We ran evGW0@r2SCAN on Pb6SeSTe4 [C2/m] and found that its computed band gap is 0.97 eV.
We ran HISS+SOC on Hf3ZrSe6Te2 [Cm, monoclinic] and found that its computed band gap is 0.48 eV.
We ran r2SCAN+rVV10 on CaPb2Hf3O9 [Cmmm, orthorhombic] and found that its computed band gap is 3.42 eV.
We ran MGGAC on HfTiNi2Si2 [Amm2, orthorhombic] (+3% isotropic strain within the (001) plane) and found that its computed band gap is 0.00 eV.
When a (010)-oriented Bi3SbTe6 surface [P21/m, monoclinic] (film thickness 4.3 Å) is calculated with hybrid DFT (HSE06), the computed band gap is 1.68 eV.
We ran hybrid DFT (HSE06) on RbKSr2Bi2 [P4mm, tetragonal] and found that its computed band gap is 1.21 eV.
When a slab cut parallel to the (010) plane of Ca6Pd5Ag (~15 Å thick ({110} of the parent cubic lattice), outermost Ca replaced by Sr) is calculated with hybrid DFT (HSE06), the computed band gap is 0.00 eV.
We ran DD-r2SCANH on MgTiRhIn [F-43m, cubic] (fixed MgTiRhAl cell) and found that its computed band gap is 0.97 eV.
We ran DFT (r2SCAN) on RbAgHfS3 [P21/m, monoclinic] and found that its computed band gap is 1.27 eV.
We ran hybrid DFT (HSE06) on RbIn3Br4 [Cmmm, orthorhombic] and found that its computed band gap is 2.05 eV.
When Be4P2S [R-3m, rhombohedral] is calculated with hybrid DFT (HSE06), the computed band gap is 0.00 eV.
We ran hybrid DFT (HSE06) on a (100)-oriented YNiGe3 surface [Cmmm, orthorhombic] (film thickness 4.0 Å) and found that its computed band gap is 0.00 eV. Experimentally, bulk YNiGe3 (Cmmm) has a band gap of 0 eV (a metal, no gap).